First-principles data

r2SCAN+U predicts that monoclinic Fe3(SO4)4·2H2O (P2_1/c) has a magnetic moment of 0.00 μB/atom.

r2SCAN predicts that hexagonal uranium cobalt boride UCo3B2 (P6/mmm) has a magnetic moment of 0.27 μB/atom.

rVV10+U predicts that cubic perovskite calcium ferrate(IV) has a magnetic moment of 0.80 μB/atom.

vdW-DF-cx predicts that monoclinic InAsSe (C2/m) has a magnetic moment of 0.00 μB/atom.

r2SCAN+U predicts that Rb2ZnMnF6 (Fm-3m) has a magnetic moment of 0.00 μB/atom.

r2SCAN gives rhombohedral sodium manganese indium selenide Na4MnIn3Se8 (R-3m) a magnetic moment of 0.25 μB/atom.

r2SCAN+U+rVV10 gives cubic cesium silver chromium iodide Cs2AgCrI6 (Fm-3m) a magnetic moment of 0.00 μB/atom.

r2SCAN gives Mg2Pd13 (P-1) a magnetic moment of 0.14 μB/atom.

PBEsol+SOC gives tetragonal barium nickel tin oxide BaNi2Sn2O7 (I4/mmm) (remark: not the ground state) a magnetic moment of 0.32 μB/atom.

r2SCAN predicts that tetragonal strontium scandium arsenide SrSc3As3 (P4/nmm) (remark: the magnetic order is undecided) has a magnetic moment of 0.05 μB/atom.

r2SCAN gives Ti7CdB12Sb (P3m1) a magnetic moment of 0.00 μB/atom.

r2SCAN predicts that orthorhombic lanthanum manganese germanide La2MnGe4 (Amm2) has a magnetic moment of 0.00 μB/atom.

r2SCAN predicts that tetragonal thallium lanthanum fluoride TlLaF4 (P4/mmm) has a magnetic moment of 0.00 μB/atom.

Measurements on ZrFe2 (Fd-3m) find a saturation moment per atom of 1.153 μB (single crystal, 4.2 K, saturation magnetization). rev-vdW-DF2 predicts that cubic Laves phase ZrFe2 has a magnetic moment of 1.00 μB/atom.

r2SCAN predicts that triclinic SrAs2S4 (P1) has a magnetic moment of 0.00 μB/atom.

r2SCAN predicts that Fe5Ga (P4/mmm) (on the lattice of Fe5Si) has a magnetic moment of 2.08 μB/atom.

r2SCAN gives tetragonal EuNiPH (P4/nmm) a magnetic moment of 0.00 μB/atom.

HSE06 predicts that Li2CoSnS4 (I-42m) has a magnetic moment of 0.38 μB/atom.

r2SCAN gives orthorhombic Ni-Pd-Cu compound NiPd14Cu (Amm2) a magnetic moment of 0.38 μB/atom.

r2SCAN predicts that tetragonal CdZnGeS4 (I-4) has a magnetic moment of 0.00 μB/atom.

BEEF-vdW predicts that orthorhombic Fe-Au-In compound FeAu2In (Pmmm) (uniaxially strained by +1.5% along [100]) has a magnetic moment of 0.00 μB/atom.

r2SCAN gives HfTiAs (I4/mmm) a magnetic moment of 0.00 μB/atom.

PBEsol predicts that RuNi2Pt2Pd (I-4m2) (remark: doubtful) has a magnetic moment of 0.13 μB/atom.

HSE06 gives orthorhombic lanthanum scandium telluride LaSc3Te6 (Cmc2_1) a magnetic moment of 0.00 μB/atom.

r2SCAN+rVV10 gives C12H14Cl4N2O2U (P-1) a magnetic moment of 0.00 μB/atom.

r2SCAN predicts that trigonal vanadium palladium carbide V4Pd2C3 (P-3m1) has a magnetic moment of 0.00 μB/atom.

r2SCAN predicts that trigonal yttrium cadmium gallium germanide YCdGaGe (P-3m1) has a magnetic moment of 0.00 μB/atom.

r2SCAN+U predicts that monoclinic cesium plutonium chloride Cs3PuCl7 (Cm) has a magnetic moment of 0.36 μB/atom.

When Fe2B (Al2Cu type, I4/mcm) is measured, the saturation moment per atom is 1.28 μB (bulk magnetic measurements). PBEsol predicts that Fe2B (C2/m) has a magnetic moment of 1.14 μB/atom.

r2SCAN+rVV10 predicts that orthorhombic Ca-Pd-Bi compound CaPdBi (Pnma) has a magnetic moment of 0.00 μB/atom.

r2SCAN gives tetragonal iron palladium antimonide FePd9Sb2 (P4/mmm) a magnetic moment of 0.37 μB/atom.

PBEsol+SOC gives orthorhombic barium cobalt antimonide BaCo2Sb2 (Fmmm) a magnetic moment of 0.35 μB/atom.